Simulation summary

1. Ba3HfF10 (Cmcm): r²SCAN energy above the ground-state hull 4 meV per atom, E_coh per atom 5.74 eV/atom, theoretical density 5.84 g/cm3, ΔH_f (incl. SOC) -4.216 eV/atom
2. eta-TiNi₃ (P6₃/mmc, No. 194): MEAM (force field) average volume per atom 12.0 Å³/atom; vs observed: volume 11.67 Å³/atom (diffraction)
3. TlTaH2Cl8 (P-1): r²SCAN+rVV10 principal component of the electric field gradient at the thallium site -8.53 ×10²¹ V/m², Tl quadrupolar asymmetry parameter η_Q 0.19, principal component of the electric field gradient at the tantalum site -2.98 ×10²¹ V/m², Ta quadrupolar asymmetry parameter η_Q 0.99, abs(C_Q) for Ta 229 MHz, highest NQR transition frequency for Ta 43.8 MHz
4. B2 LuPd: vdW-DF3-opt2 formation energy per atom -0.93 eV/atom
5. La₃Mg (I4/mmm, No. 139): r²SCAN L* value 87, a* coordinate in CIELAB color space 0.00, b* value 3, metric chroma C*_ab 3
6. orthorhombic ZrGe₂(010)/cubic GaN(110): r²SCAN+rVV10 minimum atom–atom distance between film and substrate 2.17 Å, interface dipole (ID) -0.87 eV
7. Sb₄AlNAs₄ (I-4, No. 82), uniaxially strained by -1% along [110]: PET-OMAD-S (machine-learned potential) (remark: doubtful: the cells may differ in a second way, such as a distortion that only some of them made, so their differences needn't come from the stated change; without LO-TO splitting) highest-frequency Γ mode without LO–TO splitting 380 1/cm
8. CaSn₂F₁₁ (Ibam, No. 72): r²SCAN spin contribution to the total magnetic moment with SOC 1.00 μB per formula unit
9. Sr₃ReH₇ (P6₃/mmc, No. 194): r²SCAN average volume per atom 15.4 Å³/atom
10. CaMnGeO₅ (C2/c, No. 15): r²SCAN magnetization M 0.00 Bohr magnetons per atom
11. MoPO₄ (Cmcm, No. 63): r²SCAN+U average volume per atom 11.8 Å³/atom
12. Pt₃Sn₂Sb (Cmcm, No. 63): r²SCAN spectral width of the indefinite-permittivity range 0.00 eV, ⟨ε_2^inter⟩ (800–2500 nm) 32